Table 3. Ionization energy of some elements
Element	IE (eV)
dysprosium (Dy)	5.94
promethium (Pm)	5.58